* TeSe₃O (#1): r2SCAN+rVV10 and r2SCAN effective e33 along the optimum direction 1.29 C m⁻², highest longitudinal piezoelectric charge constant d 75.2 pC/N, maximum shear piezoelectric coefficient d 130 pC/N, absolute hydrostatic piezoelectric constant dh 50.4 pC/N, piezoelectric voltage constant g33 maximized over crystal orientation 370 mV m/N, largest electromechanical coupling k_t² 39.6 %
* BaCo2Ga9 (P6/mmm), neutral N interstitial, 24-atom cell: HISS near-Fermi-level density of states (DOS, window half-width ≈ 0.4 eV) 0.192 states/eV per atom
* Nb₂O₅ (#19), T/K = 300: r²SCAN force from third-order IFCs as % of that from second-order IFCs at classical thermal displacements 14, four-phonon share of heat-carrying phonon scattering in per cent 11, coherences' conductivity κC as a percentage of total lattice thermal conductivity 17
* Nd₆Si₄S₁₇ (#2): r²SCAN bulk modulus 52 GPa
* LaNi₄Pt (#65): r²SCAN volume 15 Å³/atom
* Nb₃V₄Sn₂ (#164): r²SCAN CIE 1976 lightness 79, CIE 1976 a* coordinate -1, CIELAB yellow-blue coordinate b* -3, CIE 1976 a,b chroma 3
* BaPmAgTe3 (Cmcm): r2SCAN+rVV10 ΔEf -1.5 eV/atom
* Ga₂TeS₂ (#9), Te-on-Ga antisite, 4a position with (x, y, z) = (0, 0.07, 0): r2SCAN+rVV10 with HSE06 band edges zero-phonon transition energy for electron capture by the q = 0 defect 1.25 eV, lattice relaxation energy for electron capture by the 0 charge state 0.42 eV, avg. phonon energy (e⁻ capture at q = 0) 22 meV, lower limit on the Huang–Rhys factor for electron capture by a center of charge 0 18.9, classical electron capture barrier for charge state 0 0.40 eV, luminescence band maximum for radiative capture of an electron by the defect with charge 0 0.82 eV
* Zr₃TaC (#221): r²SCAN near-Fermi-level density of states (DOS, window half-width ≈ 0.4 eV) 0.919 states/eV per atom
* ScGaO₃ (#221): r²SCAN magnetic moment per atom 0.0 μB/atom
* AgIn₂PSe₂ (#119), substitutional C impurity at the P site, growth conditions most conducive to defect formation: r2SCAN+rVV10 with HSE06 band edges energy of formation for net charge 0 with the electron chemical potential at the VBM 3.25 eV, energy of formation for net charge -1 with the electron chemical potential at the VBM 3.31 eV
* Zr₃Sn (#221), substitutional In impurity at the Sn site, substitution level 1/8: LDA (remark: doubtful: it includes the strain energy of another functional's geometry) substitutional energy 0.4 eV
* Ho₂ReC₂ (#62): r²SCAN real relative permittivity (n² − k²) at 633 nm 5.7, optical dielectric constant (imaginary part, 633 nm) 14
* V₅WMo₆ (#71): r²SCAN CIE 1976 lightness 81, CIE 1976 a* coordinate -1, CIELAB yellow-blue coordinate b* 2, CIE 1976 a,b chroma 2
* Sr₅Ga₆O₁₄ (#14), Ga-on-Sr antisite, on the 4e position, fractional coordinates 0.16, 0.09, 0.47: HSE06 trap level Et − Ev (1+/0) 3.01 eV, trap depth Ec − Et (1+/0) 1.76 eV, trap level Et − Ev (0/1-) 3.24 eV, trap depth Ec − Et (0/1-) 1.52 eV
* Sn₃As₄ (#215): r2SCAN and r2SCAN+rVV10 maximum Pockels coefficient r_max 5.06 pm/V, max. electro-optic FOM (n³r) 298 pm/V, maximum n³r/ε with ε along the applied field 17.3 pm/V, n 3.892
* K₂LuTlI₆ (#146): MVS hole effective mass (harmonic mean over directions) 1.528 m₀
* SrAgScTe₂Se (#63): r2SCAN+rVV10 principal component of the electric field gradient at the silver site 0.024 ×10²¹ V/m², electric field gradient asymmetry η at the silver nucleus 0.77, principal component of the electric field gradient at the strontium site -0.67 ×10²¹ V/m², electric field gradient asymmetry η at the strontium nucleus 0.95, modulus of the strontium nuclear quadrupole coupling e²Qq/h 4.96 MHz, highest nuclear quadrupole resonance frequency of strontium 0.762 MHz
* LaYAu4 (C2/m): r²SCAN real relative permittivity (n² − k²) at 633 nm -1.0, optical dielectric constant (imaginary part, 633 nm) 14
* Y₂AuZn₃Al₄ (#115): r²SCAN electronic density of states N(EF) with SO coupling 0.31 per eV per atom
* CaB12H12 (C2/c): r²SCAN ΔEf -0.4 eV/atom
* La6AuN (R-3): r²SCAN La 5d electron count per atom (filled states) 2.0, band center ε_5d − EF of occupied La states -1.25 eV, La 4f electron count per atom (filled states) 0.1, band center ε_4f − EF of occupied La states -1.48 eV, Au 5d electron count per atom (filled states) 9.4, band center ε_5d − EF of occupied Au states -5.30 eV
* ordered Ga₀.₂Al₀.₈Sb (#44), substitutional O impurity at the Sb site, Wyckoff position 4d (0, 0.1, 0.75): r2SCAN+rVV10 with HSE06 band edges (remark: further charges may be stable) zero-phonon transition energy for electron capture by the q = +1 defect 1.04 eV, lattice relaxation energy for electron capture by the +1 charge state 0.32 eV, avg. phonon energy (e⁻ capture at q = +1) 16 meV, lower limit on the Huang–Rhys factor for electron capture by a center of charge +1 20.6, classical electron capture barrier for charge state +1 0.41 eV, luminescence band maximum for radiative capture of an electron by the defect with charge +1 0.72 eV
* MoFe₂GaN (#123): r²SCAN real relative permittivity (n² − k²) at 633 nm 5.1, optical dielectric constant (imaginary part, 633 nm) 24
* Ca₅Ge₃ (#140): r²SCAN volume 27 Å³/atom [experiment: volume = 27.69 Å³/atom (diffraction)]
* GeO₂(101̄1) (P3₁21) grown on GeSe(100) (Pnma): r2SCAN+rVV10 shortest distance across the interface 1.79 Å
* ZrNiCuGa (F-43m): r²SCAN σ_abs/V for a small spherical nanoparticle in water at λ = 400–700 nm 12 μm²/μm³, σ_abs/V for a small spherical nanoparticle in water at λ = 700–1350 nm 5.4 μm²/μm³
* At₂Br (#5): r2SCAN+rVV10 ρ_calc 6.65 g/cm3, ΔHf (incl. SOC) -0.122 eV/atom
* wolframite InTaO4 (P2/c), +1% biaxial strain in the (001) plane: r²SCAN lowest q = 0 optical phonon frequency ν_opt (minus sign if imaginary) 106.4 cm-1
* CoReO₄ (#12): HSE06 largest atomic magnetic moment 2.59 Bohr magnetons, Js 0.00 T, ferromagnetic stabilization energy relative to the lowest competing magnetic order -22 meV per magnetic atom
* Ta4Ni2C (Fd-3m): r²SCAN ρ_calc 14.47 g/cm3, energy above the convex hull of competing phases -4 meV/atom, crystal binding energy relative to isolated atoms 7.43 eV/atom, density of states at the Fermi level 0.88 per eV per atom
* TaSb2 (Immm): PET-MAD-S 1.6 (machine-learned potential) (remark: doubtful: it relaxed to a cell whose proportions differ from the given one's by over 8%) ΔEf 0.5 eV/atom